Computed values

crystal, symmetry, system, theory, remark, result, expt.
Sn2AlCuO6, Pc, -, r2SCAN+rVV10, -, density 5.94 g/cm³; energy above competing phases 93 meV/atom; cohesive energy 5.20 eV/atom; states at Fermi level 0.07 per eV per atom, -
Ga2RhZr2, P4/mbm, -, r²SCAN, -, unscreened plasma energy of free electrons 3.04 eV; least unscreened plasma energy over polarisations 2.68 eV; lowest plasmon 15.54 eV; sunlight absorbed by an opaque piece 47 %; daylight through a 10 nm film 19 %; width of hyperbolic range 0.00 eV, -
CrN2, P63/mmc, "neutral O interstitial, 54-atom cell", PBEsol+DMFT, -, largest lasting moment of a d shell in the paramagnet 0.084 μB; largest instantaneous moment of a d shell 1.837 μB, -
PdMg2O4(010), Cmmm, "outermost layer a half layer of PdO2, subsurface O", r²SCAN, -, outer atoms move out from slab middle (O) -0.06 Å; outer atoms move out from slab middle (Pd) -0.03 Å, -
Mn6Fe, C2/m, -, r²SCAN, -, volume 13.7 Å³ per atom, -
cubic YIr2(111) deposited on monoclinic CuNbO3(021), -, -, r2SCAN+rVV10, -, shortest distance across 2.17 Å; interface dipole -2.46 eV, -
C3H4LiN7O, P-1, -, r2SCAN+rVV10, -, elastic constant (C45) -3.1 GPa; elastic constant (C46) -0.3 GPa; elastic constant (C56) -1.7 GPa, -
V2OF5, C2, -, r2SCAN+U, -, energy above hull 0.0 meV/atom; density 3.51 g/cm³, -
Sn6Fe6Ho, Immm, -, r²SCAN, -, net moment without 4f moments 0.00 μB per formula unit, -
RhY6S5, C2/m, -, r²SCAN, -, absorption of a small sphere in water (400 to 700 nm) 26 μm²/μm³; absorption of a small sphere in water (700 to 1350 nm) 8.7 μm²/μm³, -
CuMg30ZnO32, P4/mmm, -, r²SCAN, -, energy of formation -2.85 eV per atom, -
V2HfC2, C2/m, C2/m configuration, r²SCAN, -, density of states within about 0.4 eV of the Fermi level 0.524 states/eV per atom; energy relative to the Immm order 155.2 meV/atom, -
Li3SbO4 (lithium orthoantimonate), P2/c, "vacancy on the Li sublattice, 2f site at (0.5, 0.89, 0.25)", r2SCAN with HSE06 band edges, further charges may be stable, unpaired electrons (charge 0) 1; unpaired electrons (charge -1) 0.00, -
CoPt2Al4, R-3m, -, HSE06, -, density of states within about 0.2 eV of the Fermi level 0.127 states/eV per atom; shear modulus (Hill average) 93.35 GPa; Young's modulus (Hill average) 237.6 GPa; elastic constant C11 308.3 GPa; elastic constant C12 113.7 GPa; elastic constant C13 108.7 GPa, -
Ni9TiGe2, P4/mmm, -, r²SCAN, -, field gradient Vzz (Ti) 1.02 ×10²¹ V/m²; field gradient's asymmetry (Ti) 0.00; quadrupole coupling size (Ti) 6.10 MHz; highest NQR line (Ti) 1.31 MHz; field gradient Vzz (Ge) 0.48 ×10²¹ V/m²; field gradient's asymmetry (Ge) 0.00, -
ordered IrGa0.5Al1.5, Pmc2_1, -, r²SCAN, -, states at the Fermi level 0.23 per eV per atom, -
GaNi2Y, P6_3/mmc, -, r²SCAN, -, shear modulus 46 GPa; Young's modulus 120 GPa, -
Al10Fe2Sc, Cmcm, -, r²SCAN, -, states at the Fermi level 0.30 per eV per atom, -
VAg3Au, Cmcm, -, r²SCAN, not the ground state; doubtful, density 11.51 g/cm³; mean distance to the nearest neighbour 2.785 Å; lattice constant a 3.937 Å; lattice constant b 21.27 Å; lattice constant c 3.940 Å; mean distance from Au to its 12 nearest neighbours 2.892 Å, -
Al9Mn2(010), P2_1/c, "outermost layer a half layer of Al, subsurface Al, MnAl, Al, Al, Al, MnAl, Al, 2 Al and Al", r²SCAN, -, surface energy 1.35 J/m², -
K3VO10S2, P2_1, p-type carriers, r2SCAN+SOC, "The holes are so heavy that they may hop rather than move in bands, which the calculation assumes", Seebeck coefficient at 300 K (doping 1e+18 per cm³) 775 μV/K; Seebeck coefficient at 300 K (doping 1e+19 per cm³) 576 μV/K; Seebeck coefficient at 300 K (doping 1e+20 per cm³) 377 μV/K; Seebeck coefficient at 300 K (doping 1e+21 per cm³) 172 μV/K, -
Cs3SbS4 (cesium tetrathioantimonate), Pnma, -, r2SCAN+rVV10, -, shear modulus 7.5 GPa; Young's modulus 19.6 GPa; Poisson ratio 0.31; density 3.77 g/cm³; hydrostatic bulk modulus 17.3 GPa; universal anisotropy index 0.12, -
GaHgSbTe, R3m, -, r2SCAN+rVV10, -, density 6.87 g/cm³; cohesive energy 2.43 eV/atom, -
Tl3AsSe3, R3m, -, revPBE+D3, -, elastic constant C33 35.5 GPa; elastic constant C44 8.9 GPa; elastic constant C66 11.5 GPa, "C33 37.2 GPa (acoustic velocity), C44 8.15 GPa (acoustic velocity)"